Computed values

formula; symmetry; case; functional; result; experimental value
rhombohedral Cs3RbCu3Cd5Sb15; R3; element: Cs; a learned potential, harmonic, on a structure that the potential relaxed and DFT didn't; "MLIP ratio of the top to the bottom of the first phonon gap (1 if gapless) 1; zero-point energy from a machine-learned potential 19.7 meV/atom; vibrational entropy at 298 K from a machine-learning potential 1242 J/(mol K); MLIP-predicted mean cesium phonon frequency 45 cm⁻¹; 1D u_rms (Cs, 298 K, ML potential) 0.184 Å"; -
half-Heusler MgPtSb; F-43m; -; DFT-PBEsol; "lowest q = 0 optical phonon frequency ν_opt (minus sign if imaginary) 137.0 cm⁻¹; directionally averaged linear coefficient of thermal expansion (CTE) at 300 K 11.33 ×10⁻⁶ K⁻¹; Grüneisen parameter at 300 K 1.804; molar heat capacity at constant pressure and 300 K 73.08 J/(mol K); S_298.15 109.11 J/(mol K)"; -
LaTaON2; Pmc21; -; r2SCAN, harmonic, at constant volume; harmonic heat capacity at 298 K by r2SCAN 98.5 J/(mol K); -
Ta2MoN3; P-6m2; -; PET-OMAD-S (machine-learned potential); S_298.15 111.96 J/(mol K); -
xenotime YPO4; I41/amd; -; r2SCAN, harmonic; "r2SCAN first phonon gap ω_top/ω_bottom (no gap = 1) 1.13; zero-point vibrational energy (ZPVE) from the r2SCAN meta-GGA 90.2 meV/atom; vibrational contribution to the entropy at 298 K using the r²SCAN functional 93.0 J/(mol K)"; standard entropy 93.84 J/(mol K) (298.15 K, experimental value quoted from Gavrichev et al. 2010)
wurtzite ZnS; -; pressure: 2.5 GPa; DFT-PBEsol; S_298.15 57.98 J/(mol K); ZnS (sphalerite, F-43m) at ambient pressure: standard entropy 57.74 J/(mol K) (298 K)
tetragonal LiRu3Si2; I4/mmm; -; PBEsol, harmonic; "edge ratio ν_high/ν_low of the lowest-frequency vibrational band gap calculated with PBEsol (1 if no gap opens) 1.19; phonon zero-point energy (ZPE) with the PBEsol functional 50.4 meV/atom; PBEsol vibrational entropy S_vib at 298 K 141.0 J/(mol K); constant-volume heat capacity at 298 K (PBEsol, harmonic approximation) 127.2 J/(mol K)"; -
rhombohedral Ca3CoScO6; R-3c; element: Ca; a learned potential, harmonic, on a structure that the potential relaxed and DFT didn't; "MLIP ratio of the top to the bottom of the first phonon gap (1 if gapless) 1; zero-point energy from a machine-learned potential 67.2 meV/atom; vibrational entropy at 298 K from a machine-learning potential 186 J/(mol K); MLIP-predicted mean calcium phonon frequency 233 cm⁻¹; 1D u_rms (Ca, 298 K, ML potential) 0.069 Å"; -